Calculated properties

## monoclinic Ba2CaMgAl2F14 in C2/c, #15, holes
HSE06 + SOC results
remark: The holes are so heavy that they may hop rather than move in bands, which the calculation assumes
largest ratio of power factor to scattering time at room temperature: 7.5 ×10¹⁰ W/(m K² s)
largest ratio of power factor to scattering time at 600 K: 7.3 ×10¹⁰ W/(m K² s)
largest ratio of power factor to scattering time at 900 K: 6.3 ×10¹⁰ W/(m K² s)

## tetragonal AlPO4 in I41/amd, #141
r²SCAN results
crystallographic density Dx: 3.82 g/cm3
energy above the convex hull of competing phases: 235 meV per atom
cohesion energy: 5.68 eV/atom
measured: AlPO4 (berlinite (α-quartz type), P3121): density 2.618 g/cm³ (298 K, X-ray diffraction)

## trigonal ZnS in P3m1, #156
Stillinger-Weber (force field) results
mean atomic volume: 19.7 Å^3/atom
measured: ZnS (8-layer polytype, P63mc): volume 19.71 Å³/atom (diffraction)

## monoclinic Sn4PTe2Se in P2/m, #10
r2SCAN+rVV10 results
lightness (L*): 88
CIELAB a*: 1
b* value: 2
metric chroma C*ab: 2

## monoclinic Ca3UO6 in P21/c, #14
HSE results
theoretical electronic band gap: 4.07 eV

## monoclinic HfTaMoPb in C2/m, #12
r²SCAN results
total DOS at the Fermi energy: 0.83 per eV per atom

## orthorhombic CsZnAgS2 in Cmme, #67
r²SCAN results
E_f: -0.93 eV/atom

## β-Si3N4 in P63/m, #176, germanium–oxygen defect pair (Ge_Si–O_i)
PBE0 results
remark: the host may rearrange around Ge_Si–O_i(-2)
transition level ε(0/−2) measured from the VBM: 2.78 eV

## monoclinic AlV3O6 in C2, #5
r2SCAN+U results
mean Al Bader volume: 3.8 Å3
mean V Bader volume: 7.8 Å3
mean O Bader volume: 13.2 Å3

## Cu3Ga3Te4Se2 in C2, Ta on Cu's site
r2SCAN+rVV10, against HSE06's band edges results
donor ionization energy ΔED from the conduction band edge: 0.49 eV
acceptor level position above Ev: 1.17 eV
deepest defect level measured from the nearest band edge: 0.62 eV
peak emission energy Eem of the defect: 0.53 eV
classical capture barrier: 0.45 eV

## triclinic NiV2O6
HSE06, on the structure from r2SCAN+U, of the electrons alone, at long wavelengths results
birefringence δ: 0.175
refractive index n: 2.242

## Y2CBi in P63/mmc
r²SCAN results
theoretical Eg (with SOC): 0.00 eV

## CuAl in P21/m
r²SCAN results
bulk resistivity at room temperature: 6.8 uOhm cm
measured: CuAl (C2/m): resistivity 8.7 μΩ cm (295 K)

## cubic Ti2RuIr in Fm-3m, #225
r²SCAN results
3d-projected local density of states at the Fermi level per eV per titanium atom: 1.00
4d-projected local density of states at the Fermi level per eV per ruthenium atom: 0.86
5d-projected local density of states at the Fermi level per eV per iridium atom: 0.75

## WSSe in P63/mmc, #194, random alloy
r2SCAN+rVV10 results
mean atomic volume: 19.5 Å^3/atom

## orthorhombic SrAgZn2In in Imm2, #44, (010) facet, 8.7 Å film
WC results
vacuum work function: 3.46 eV

## hexagonal CaPdO3 in P63mc, #186
GGA-PBEsol results
remark: without LO-TO splitting
maximum zone-center phonon frequency (no LO-TO splitting): 652 1/cm

## monoclinic PdSnS4 in P2/m, #10
r2SCAN + SOC results
r2SCAN band gap with spin-orbit coupling: 0.48 eV

## SrFe3O(PO4)3 in P21/m
r2SCAN+U results
energy above hull (E_hull): 0.0 meV per atom
crystallographic density Dx: 3.74 g/cm3

## orthorhombic ordered Mo0.5W0.5Ge2 in Cmmm, #65, at 9 GPa
r²SCAN results
lattice parameter along the a axis: 4.626 angstrom
b: 8.071 angstrom
lattice parameter c: 4.627 angstrom
crystallographic density Dx: 10.96 g/cm3
average nearest-neighbour interatomic distance: 2.639 angstrom
minimum distance from Mo to its nearest neighbors: 2.660 angstrom

## Ruddlesden-Popper Sr2SnO4 in I4/mmm, #139, (001) facet
r²SCAN results
γ_surf: 0.88 J/m^2

## orthorhombic Sc8Mn3SnN2 in Amm2, #38
HSE results
remark: doubtful: it includes the strain energy of another functional's geometry
E_f: -0.55 eV/atom

## SrCaMgAsP in Cmc21, holes
HSE06 + SOC results
600 K Seebeck coefficient when doped to 1e+18 carriers per cubic centimeter: 562 μV/K
600 K Seebeck coefficient when doped to 1e+19 carriers per cubic centimeter: 367 μV/K
600 K Seebeck coefficient when doped to 1e+20 carriers per cubic centimeter: 193 μV/K
600 K Seebeck coefficient when doped to 1e+21 carriers per cubic centimeter: 80 μV/K

## Y3Au4Ga2 in C2/m, (010) surface, 9.0 Å film
HSE results
vacuum work function: 3.98 eV

## monoclinic Zr5Ti7O24 in Pc, #7, zirconium-on-titanium antisite defect (ZrTi), site 2a at 0.35 0.08 0.75, in the growth that favours it most
r2SCAN with HSE06 band edges results
remark: further charges may be stable
formation energy ΔEf with the Fermi level at the center of the bandgap: 0.31 eV

## cubic perovskite potassium magnesium hydride (110)/cubic magnesium silicide (111) interface
r2SCAN+rVV10 results
work of separation W_sep: 0.77 J/m^2
shortest interatomic distance across the interface: 1.85 angstrom
interface dipole potential: -0.27 eV

## GaAl4PAs4 in Imm2
r²SCAN results
mean atomic volume: 22.3 Å^3/atom

## Ti3Cu4Ga4 in Immm
r²SCAN results
K0: 134 GPa

## tetragonal V2RhPtH in P4/mmm, #123
r²SCAN results
mean interband ε″ (800–2500 nm): 31

## orthorhombic BaGdCuSe3 in Cmcm, #63, at 600 K
r2SCAN+rVV10 results
50% thermal conductivity accumulation frequency at 100 nm grain size: 44 1/cm
90% thermal conductivity accumulation frequency at 100 nm grain size: 112 1/cm

## monoclinic Ba2CaTaO6 in C2/m, #12
r²SCAN results
TC: 115 K
TMF: 160 K
ΘCW: 160 K
magnon band width: 752 meV

## monoclinic K2NiPbO4 in P2/m, #10, no spin
GGA-PBEsol results
theoretical electronic band gap: 0.00 eV